Calculated properties

crystal	space group	case	functional	remark	result	expt.
CN5Zr6	P4/mmm, No. 123	-	SevenNet-l3i5 (machine-learned potential)	-	elastic stiffness c44 103.4 GPa; Poisson's ratio νH in the Hill approximation 0.280; polycrystalline longitudinal elastic wave velocity vl 7.640 km/s; shear sound speed (polycrystalline) 4.225 km/s; elastic Debye temperature θD 604.6 K	-
Ta4VMn5	P4/mmm	+1% biaxial strain in the (001) plane	DFT-r2SCAN	-	lattice parameter along the a axis 3.042 angstrom; c 14.97 angstrom; mass density 12.58 g/cc; mean nearest-neighbour (NN) spacing 2.613 angstrom; d_min(Ta–first shell) 2.634 angstrom; maximum first-shell Ta–neighbour separation r_max 3.044 angstrom	-
BiW2S4Cl3	P312	(0001) surface	DFT-r2SCAN	-	γ_surf 0.02 J m-2	-
Ba2Pt4Zn5	Fmmm, No. 69	-	DFT-r2SCAN	-	EFG tensor eigenvalue Vzz for Ba 15.0 ×10²¹ V/m²; EFG asymmetry parameter η at the Ba site 0.02; modulus of the barium nuclear quadrupole coupling e²Qq/h 85.8 MHz; highest pure quadrupole resonance frequency of barium 42.9 MHz	-
C3Ti2V	Immm, No. 71	-	DFT-PBEsol	-	ω_log 40.9 meV; clean-limit London penetration depth 52 nm; intrinsic coherence length ξ0 175 nm; spread of SC gap Δ(k) over the FS 59 %; product λ⟨ω²⟩ of EPC constant and mean square phonon frequency 1263 meV²	-
ordered InP0.8As0.2	I-4, No. 82	-	DFT-HSE06	-	theoretical largest spacing between adjacent energy levels near the Fermi level 1.293 eV; theoretical electronic gap between occupied and empty levels 1.293 eV	-
Li2PbS4Th	P2/m, No. 10	-	DFT-r2SCAN	-	volume 22.8 A^3/atom	-
AsInSeZn	R3m, No. 160	(11-20)-oriented surface, d_slab = 12.5 Å	r2SCAN+SOC	doubtful: it includes the strain energy of another functional's geometry	γ_surf 0.45 J m-2	-
B2EuOsRh	F222, No. 22	-	DFT-r2SCAN	-	Eu 5d partial density of states at the Fermi level per eV per Eu atom 0.20; Eu 4f partial density of states at the Fermi level per eV per Eu atom 2.32; Os 5d partial density of states at the Fermi level per eV per Os atom 0.41; Rh 4d partial density of states at the Fermi level per eV per Rh atom 0.31; B 2p partial density of states at the Fermi level per eV per B atom 0.16	-
SSeSi	Cmmm, No. 65	interstitial hydrogen atom (H(i))	DD-RSH-CAM	-	(+/-) transition level above the valence band 2.25 eV; (+/-) transition level below the conduction band 1.55 eV	-
KLaO6Ti2	Amm2, No. 38	relaxed from orthorhombic Amm2	LDA+U	-	volume 11.6 A^3/atom	-
Nb4Ni4Si7	I4/mmm	-	DFT-r2SCAN	-	elastic constant C11 389 GPa; elastic constant C12 134 GPa; elastic constant C13 121 GPa; elastic constant C33 369 GPa; elastic constant C44 105 GPa; elastic constant C66 133 GPa	-
CH8N4O4Te	P-1, No. 2	-2% (100) biaxial strain	RS-DDH	-	theoretical band gap 6.17 eV	-
AuSi	Cmcm	no spin	DFT-r2SCAN	-	enthalpy of formation 0.07 eV atom⁻¹	-
Ni6P4Sc	P-6m2, No. 187	-	DFT-r2SCAN	-	phonon energy at which the cumulative resistivity at 77 K reaches 50% of its total 15 meV	-
CaHgSn	P6_3/mmc, No. 194	-	DFT-r2SCAN	doubtful: it relaxed to a cell whose proportions differ from the given one's by over 8%	enthalpy of formation -0.53 eV atom⁻¹	-
Ag3NaO2	Ibam, No. 72	(0 1 0)-oriented surface, top layer a half-occupied layer of Ag, then O	DFT-r2SCAN	-	γ_surf 0.74 J m-2	-
zircon-type lutetium orthovanadate	I4_1/amd, No. 141	-	GW (G0W0 from r2SCAN)	-	theoretical band gap 5.12 eV	band gap 3.76 eV (optical absorption)
Ba2N6W2Zr	R-3m, No. 166	-	DFT-r2SCAN	-	mean Bader charge on barium atoms 1.53 e; mean Bader charge on zirconium atoms 2.54 e; mean Bader charge on tungsten atoms 1.82 e; mean Bader charge on nitrogen atoms -1.54 e	-
CaCsFeH6Rb	P3m1, No. 156	-	optB88-vdW	doubtful	hole effective mass (harmonic mean over directions) 6.824 m₀	-
In4Te3 (tetraindium tritelluride)	Pnnm, No. 58	-4.5% (100) biaxial strain	DFT-r2SCAN	-	strain-induced change in total energy 30.23 meV atom⁻¹; mean in-plane stress (negative in compression) -3.348 GPa	-
Mn2Pt9Zn	P4/mmm	-	DFT-r2SCAN	-	dNN(Mn–Pt) 2.75 angstrom; shortest Pt–Pt bond length 2.75 angstrom; dNN(Pt–Zn) 2.75 angstrom	-
Cmcm HfTe5(010) on P21/m Zn3Mo2O9(001)	-	-	r2SCAN+rVV10	this method failed a lab check: work of separation	work of interfacial separation 0.24 J m-2	-
cubic tricobalt tetraselenide	-	-	r2SCAN+rVV10	-	enthalpy of formation -0.35 eV atom⁻¹	Co0.75Se (alloy, γ): formation enthalpy -71.4 kJ/mol (873 K result recalculated to 298 K with estimated heat capacity, isopiestic vapour pressure)
AlLa3O	Pm-3m, No. 221	-	r2SCAN+rVV10	-	single-axis rms displacement u_rms (La, 298 K) 0.093 angstrom; single-axis rms displacement u_rms (Al, 298 K) 0.104 angstrom; single-axis rms displacement u_rms (O, 298 K) 0.085 angstrom	-
N3TiZr2	Immm, No. 71	-	DFT-r2SCAN	-	elastic constant C44 130 GPa; elastic constant C55 209 GPa; elastic constant C66 136 GPa	-
Cl6MnPt	C2, No. 5	-	r2SCAN+U+rVV10	-	electron band mass 2.30 m₀	-
NaLuS2	R-3m	+3% biaxial strain in the (0001) plane, other dimensions held	OFR2	-	theoretical minimum vertical band gap 3.370 eV	-
monolayer PdS2 on Pt(110)	-	-	r2SCAN+rVV10 with HSE06 band edges	the sheet didn't stay whole; this method failed a lab check: a barrier's change between two contacts, against spectra	Schottky barrier to the conduction band 0.858 eV; Schottky barrier to the valence band 1.38 eV	-
CaMn4Si4Zr	P4/mmm, No. 123	-	DFT-r2SCAN	-	bare conduction-electron plasma energy Ep 2.85 eV; lowest principal unscreened plasma frequency 2.78 eV; energy of the lowest plasmon mode 17.77 eV; solar energy absorption of an opaque layer 47 %; luminous transmittance T_lum for a 10 nm thin film 25 %; width of the photon-energy range with hyperbolic dispersion 0.00 eV	-
Cu3O4Ra	Cmmm, No. 65	-	r2SCAN shifted to the HSE06 gap	-	direct absorption edge (α = 1 μm⁻¹) 2.97 eV; theoretical absorption onset relative to the band gap 0.19 eV; direct absorption edge (α = 10 μm⁻¹) 2.98 eV; direct-transition absorption coefficient α(589 nm) 0.00 per μm; limiting efficiency of a 0.5-micrometre-thick solar cell based on the direct absorption spectrum 4.6 %	-
cubic titanium trialuminide	-	Co in dilute solid solution	DFT-r2SCAN	it replaces Al; with a chemical potential of -0.22 eV for the replaced atom	solution energy relative to the elemental solute -0.93 eV	-